First-principles data

Q: What does r2SCAN give for rhodium hafnium germanide (Rh2HfGe) (Cmcm)?
A: The Rh 4d orbital occupancy per atom is 8.3, the band center ε_4d − E_F of occupied Rh states is -2.88 eV, the Hf 5d orbital occupancy per atom is 2.8, the band center ε_5d − E_F of occupied Hf states is -2.95 eV, the Ge 4s orbital occupancy per atom is 1.4 and the band center ε_4s − E_F of occupied Ge states is -9.67 eV.

Q: What does r2SCAN give for Sc4Ag3Zn2 intermetallic (C2/m)?
A: The mean-field transition temperature T_MF is 135 K, the asymptotic Curie temperature is 135 K and the bandwidth of the spin-wave dispersion is 368 meV.

Q: What does r2SCAN+rVV10 with HSE06 band edges give for Sr2NI(10-11) deposited on ZnCl2(110)?
A: The valence band offset (Sr2NI relative to ZnCl2) is 4.24 eV and the conduction band offset (Sr2NI relative to ZnCl2) is 1.47 eV.

Q: What does r2SCAN give for W2CoIr5 intermetallic (Amm2)?
A: The 5d-projected local density of states at the Fermi level per eV per tungsten atom is 0.55, the 3d-projected local density of states at the Fermi level per eV per cobalt atom is 0.74 and the 5d-projected local density of states at the Fermi level per eV per iridium atom is 0.51.

Task: estimate the r2SCAN+rVV10 result for strontium calcium silver telluride (SrCaAgTe3) (Cmcm).
Answer: unscreened Drude ħω_p 2.09 eV, lowest unscreened intraband plasma energy over electric-field directions 1.74 eV, lowest-energy plasmon 1.60 eV, transparency bandwidth above the plasmon resonance 0.00 eV, total solar absorptance of an opaque surface 73 % and luminous transmittance of a 10 nm thick film 92 %

Task: estimate the r2SCAN + SOC result for copper gallium sulfide (CuGaS2) (Pmn21) (remark: The undoped crystal's own electrons and holes change the coefficient by 10 μV/K or more up to 10¹⁹ per cm³ at 300 K, up to 10²⁰ at 600 K and up to 10²⁰ at 900 K, and the second set's often at heavier doping and lower temperature too. Those values, of which some even have their sign reversed, hang on the gap, and on giving electrons and holes the same relaxation time. r2SCAN can close a real gap. HSE06 gives these bands a gap of 0.73 eV).
Answer: Seebeck coefficient S of the undoped material at room temperature -40 μV K⁻¹, Seebeck coefficient S of the undoped material at 600 K -30 μV K⁻¹ and Seebeck coefficient S of the undoped material at 900 K -33 μV K⁻¹

Q: What does r2SCAN+U give for potassium cerium actinium oxide (K3CeAc2O6) (C2/m)?
A: The E_f is -2.89 eV/atom.

Task: estimate the HSE06 result for lutetium rhodium fluoride (LuRhF6) (R-3) (remark: doubtful: it relaxed to a cell whose proportions differ from the given one's by over 8%).
Answer: softest optical mode frequency at q = 0 (negative if unstable) 74.03 cm^-1

Q: What does SCAN give for ordered Ga0.2Al0.8As (I-4m2)?
A: The calculated smallest direct gap is 1.736 eV.

Q: What does r2SCAN give for MgCd2C3N6 (C2/m)?
A: The density is 4.110 g/cc, the average nearest-neighbour interatomic distance is 1.501 Å, the lattice parameter a is 5.983 Å, the b-axis lattice constant is 10.36 Å, the lattice constant c is 5.202 Å and the β (conventional cell) is 112.3 deg.

Task: estimate the r2SCAN+rVV10 with HSE06 band edges result for CdCN2(01-12) deposited on La2Si2O7(001).
Answer: valence band offset (CdCN2 relative to La2Si2O7) 1.39 eV and conduction band offset (CdCN2 relative to La2Si2O7) -1.96 eV

Task: estimate the r2SCAN+rVV10 with HSE06 band edges result for the Ti-terminated orthorhombic perovskite-type CaTiO3(010)–W(110) interface.
Answer: n-SBH 0.306 eV

Q: What does r2SCAN+rVV10 give for a-B–Ti–Al–O (19.4 at.% B, 9.5 at.% Ti, 9.1 at.% Al and 61.9 at.% O) (remark: a learned potential made the glass)?
A: The harmonic phonon specific heat at 500 K is 1.02 J/g·K and the harmonic phonon specific heat at 600 K is 1.09 J/g·K.

In experiments on CN6O (Pnma), a = 5.431, b = 5.797, c = 13.8 Å (150 K, diffraction, on the paper's own axes).
Q: What does r2SCAN+D3(BJ) give for CN6O (Pnma) (at 2 GPa)?
A: The lattice parameter a is 5.232 Å, the b-axis lattice constant is 5.329 Å, the lattice constant c is 13.39 Å, the density is 1.993 g/cc, the average nearest-neighbour interatomic distance is 1.172 Å and the shortest N–X distance (X in the first shell) is 1.120 Å.

Q: What does r2SCAN give for Eu2Mo3O10(SeO3)2·H2O (P21/m)?
A: The mean atoms-in-molecules (AIM) charge on Eu is 2.23 e, the mean atoms-in-molecules (AIM) charge on Mo is 2.83 e, the mean atoms-in-molecules (AIM) charge on H is 0.63 e, the mean atoms-in-molecules (AIM) charge on Se is 2.14 e and the mean atoms-in-molecules (AIM) charge on O is -1.09 e.

Q: What does r2SCAN give for Ba2Ag3Au4In (P-4m2)?
A: The imaginary part of the interband dielectric function at 3 eV is 4.4 and the imaginary part of the interband dielectric function at 5 eV is 5.0.

Task: estimate the LDA result for Ta7Co intermetallic (I4/mmm).
Answer: net spin moment 0.04 μB per atom

Task: estimate the r2SCAN+U+rVV10 result for rubidium sodium copper bromide (Rb2NaCuBr5) (Cmc21).
Answer: mean local plus induced spin moment per Cu atom 1 μ_B

Q: What does r2SCAN+U give for Sr2YFeO5 (Cmc21)?
A: The elastic tensor component C44 is 43.4 GPa, the elastic tensor component C55 is 55.2 GPa and the elastic tensor component C66 is 65.1 GPa.

Task: estimate the r2SCAN+D3(BJ) result for C3H6N8 (P-1) (at 1 GPa).
Answer: calculated energy gap 4.32 eV

Q: What does r2SCAN+rVV10 with HSE06 band edges give for the Al vacancy (VAl) in strontium aluminum phosphide (Sr3AlP3) (Cmce) (defect formation energy minimized over growth conditions) (remark: further charges may be stable)?
A: The formation energy in the +3 charge state with the Fermi level at the valence band maximum is 0.30 eV, the formation energy in the +2 charge state with the Fermi level at the valence band maximum is 1.07 eV, the formation energy in the +1 charge state with the Fermi level at the valence band maximum is 1.53 eV, the formation energy in the 0 charge state with the Fermi level at the valence band maximum is 2.69 eV, the formation energy in the -1 charge state with the Fermi level at the valence band maximum is 3.10 eV and the formation energy in the -2 charge state with the Fermi level at the valence band maximum is 3.73 eV.

Q: What does r2SCAN give for the (100) face of manganese aluminum silicide (MnAl2Si) (P42/mnm) (non-spin-polarized)?
A: The E_surf is 2.05 J/m².

Q: What does HSE06 + SOC give for β-As2Te3 (R-3m)?
A: The electrical conductivity per relaxation time σ/τ of the undoped material at room temperature is 0.0027 ×10¹⁸ per Ω m s, the electrical conductivity per relaxation time σ/τ of the undoped material at 600 K is 0.30 ×10¹⁸ per Ω m s and the electrical conductivity per relaxation time σ/τ of the undoped material at 900 K is 2.0 ×10¹⁸ per Ω m s.

Q: What does r2SCAN give for Ba2Mg2Al15 intermetallic (R-3m)?
A: The Ba 5p orbital occupancy per atom is 5.9, the band center ε_5p − E_F of occupied Ba states is -13.58 eV, the Al 3p orbital occupancy per atom is 2.3 and the band center ε_3p − E_F of occupied Al states is -3.66 eV.